Fr3H2F (space group Immm, orthorhombic) / r2SCAN+rVV10 / b-axis hole effective mass 0.60 m_0 / hole mass along the a-axis 1.4 m_0 / hole effective mass along the c axis 5.5 m_0
YTiO3F (space group C2/m, monoclinic) / r2SCAN + SOC / valence-band spin splitting 0.00 meV / spin-splitting parameter α of the valence band 0.00 eV Å / spin-splitting energy ΔE (CB) 0.00 meV / conduction-band spin-splitting coefficient α 0.00 eV Å
CaSn2Bi2 (space group R-3m), -3% biaxial strain in the (10-10) plane / PBEsol / volume per atom 30 Å³/atom
Ba3SrBiO6 (space group R-3) / r2SCAN / me* (∥ ab) 1.3 m_0 / electron effective mass along the c axis 1.1 m_0
gamma-CuBr / optB88-vdW / bulk modulus 46 GPa [measured: bulk modulus 39 GPa (zincblende)]
SrAg2GeSe4 (space group I222, orthorhombic) / r2SCAN+rVV10 / heat of formation -0.8 eV/atom
Hf4Ru5Sn(101) slab (space group P4/mmm, tetragonal), 9.5 Å thick film / HSE06 / density of electronic states g(E) within roughly 0.2 eV on either side of the Fermi level 0.257 states/eV per atom
NaErGeO4 (space group Pnma), at 300 K / r2SCAN / third- to second-order force ratio F3/F2 in percent at classical thermal displacements 15 / four-phonon percentage of the total scattering rate of heat-carrying phonons 5 / wave-like tunneling share of κL in percent 6
Se in place of Si at the interface of PtSi(110) on Si(111), 1.3×10¹⁴ per cm² / r2SCAN (remark: an idealized interface; this method failed its lab check) / segregation energy from bulk Si -1.95 eV / E_seg (relative to bulk PtSi) -2.42 eV / partitioning energy (bulk PtSi minus bulk Si) 0.47 eV / electron Schottky barrier height shift, doped minus undoped -0.06 eV
BaUZrS6 (space group P-31c, trigonal) / r2SCAN+rVV10 / heat of formation -1.7 eV/atom
CdAl4As4Se (space group R3m, rhombohedral), C incorporated on the As sublattice, Wyckoff position 3a (0, 0, 0.85) / DD-RSH-CAM / (-/0) CTL above the VBM 0.09 eV / (-/0) CTL below the CBM 2.33 eV
Ta5GaAlSn (space group Fmmm, orthorhombic) / r2SCAN / intraband plasma frequency 2.77 eV / root-mean-square Fermi velocity 2.97 ×10⁵ m/s / figure of merit ρ0λ 20.4 ×10⁻¹⁶ Ω m² / minimum plasma frequency 2.36 eV / ωp,max 3.28 eV / ρλ product along the best axis 16.2 ×10⁻¹⁶ Ω m²
Ge(SeO3)2 (space group Pa-3, cubic), Ga incorporated on the Ge sublattice / r2SCAN with HSE06 band edges / number of unpaired electrons in the +1 charge state 0.00 / number of unpaired electrons in the 0 charge state 1 / number of unpaired electrons in the -1 charge state 0.00
ordered La3SnTe1.5Se0.5 (space group C2/m, monoclinic) / r2SCAN+rVV10 / intraband plasma frequency 3.02 eV / root-mean-square Fermi velocity 5.58 ×10⁵ m/s / figure of merit ρ0λ 31.1 ×10⁻¹⁶ Ω m² / minimum plasma frequency 2.94 eV / ωp,max 3.13 eV / ρλ product along the best axis 29.7 ×10⁻¹⁶ Ω m²
MgAl2O4 spinel(100) slab / r2SCAN+rVV10 (remark: may be polar) / γ_surf 2.6 J/m² [measured: MgAl2O4 (spinel, Fd-3m): mean surface energy 1.8 J/m² (surface enthalpy, average over faces, derived indirectly, oxide melt solution calorimetry)]
wurtzite MgTe (space group P63mc, hexagonal), at a temperature of 300 K / r2SCAN+rVV10 / third- to second-order force ratio F3/F2 in percent at classical thermal displacements 22 / four-phonon percentage of the total scattering rate of heat-carrying phonons 21 / wave-like tunneling share of κL in percent 0.00
Ba2Si5N8 (space group Pmn21), Si vacancy, site 2a at 0 0.6 0.47, in the growth that favours it most / r2SCAN with HSE06 band edges (remark: further charges may be stable) / formation energy with the Fermi level at midgap 6.66 eV
Ba2UP2O10 (space group C2/m), +2.25% biaxial strain in the (100) plane, other dimensions held / r2SCAN / theoretical lowest direct band-gap energy E_dir 2.472 eV
AcBi2O4Br (space group P4/mmm, tetragonal) / r2SCAN / hole effective mass in the ab plane 1.0 m_0 / hole effective mass along the c axis 1.6 m_0
Ag2MgSiSe3S (space group Cm, monoclinic), p-type carriers / r2SCAN + SOC / peak τ-scaled power factor σS²/τ at room temperature 12 ×10¹⁰ W/(m K² s) / peak τ-scaled power factor σS²/τ at 600 K 27 ×10¹⁰ W/(m K² s) / peak τ-scaled power factor σS²/τ at 900 K 37 ×10¹⁰ W/(m K² s)
CSe2 (space group Pnma) / vdW-DF-cx / theoretical Eg 2.2 eV
Mg4In2Ga5 (space group P2/m, monoclinic) / r2SCAN / orbital-resolved DOS at EF for In 5s (eV⁻¹ per In atom) 0.096 / orbital-resolved DOS at EF for In 5p (eV⁻¹ per In atom) 0.39 / orbital-resolved DOS at EF for Ga 4s (eV⁻¹ per Ga atom) 0.095 / orbital-resolved DOS at EF for Ga 4p (eV⁻¹ per Ga atom) 0.42
Co2PdNi2 (space group C2/m) / PBEsol / heat of formation 0.0 eV/atom
CsAgSnCl6 (space group P312, trigonal) / r2SCAN+rVV10 / electron effective mass m* 1.70 m_0
K2NaFeH6 (space group C2/c, monoclinic) / HSE06 / theoretical Eg 3.2 eV
Zr2RhZn2In6 (space group P4/mmm, tetragonal) / r2SCAN / absorption cross section per unit volume of a small sphere in water from 400 to 700 nm 12 μm²/μm³ / absorption cross section per unit volume of a small sphere in water from 700 to 1350 nm 5.4 μm²/μm³
rhombohedral As / HSE06+D3(BJ) / volume per atom 20 Å³/atom [measured: volume 21.33 Å³/atom (78 K, diffraction)]
La2YIn9 (space group P4/mmm) / r2SCAN / Bader partial charge averaged over La sites 1.22 e / Bader partial charge averaged over Y sites 1.46 e / Bader partial charge averaged over In sites -0.43 e
HfAl3 on O-terminated diamond(001) / r2SCAN with HSE06 band edges (remark: this method failed its lab check) / Schottky barrier to the conduction band 3.09 eV / Schottky barrier to the valence band 2.21 eV
HfPtCu (space group I4mm, tetragonal) / r2SCAN / Fermi-level DOS including spin-orbit effects 0.33 per eV per atom / spin-orbit-corrected cohesive energy E_coh 5.80 eV/atom
Lu3AlO6 (space group R-3) / r2SCAN / average frequency weighted by the Lu partial VDOS 148 1/cm / average frequency weighted by the Al partial VDOS 389 1/cm / average frequency weighted by the O partial VDOS 447 1/cm
RbMgAs (space group P4/nmm), on the lattice of RbMgSb / rSCAN (remark: doubtful) / harmonic average of the effective mass of holes over crystal directions 0.865 m_0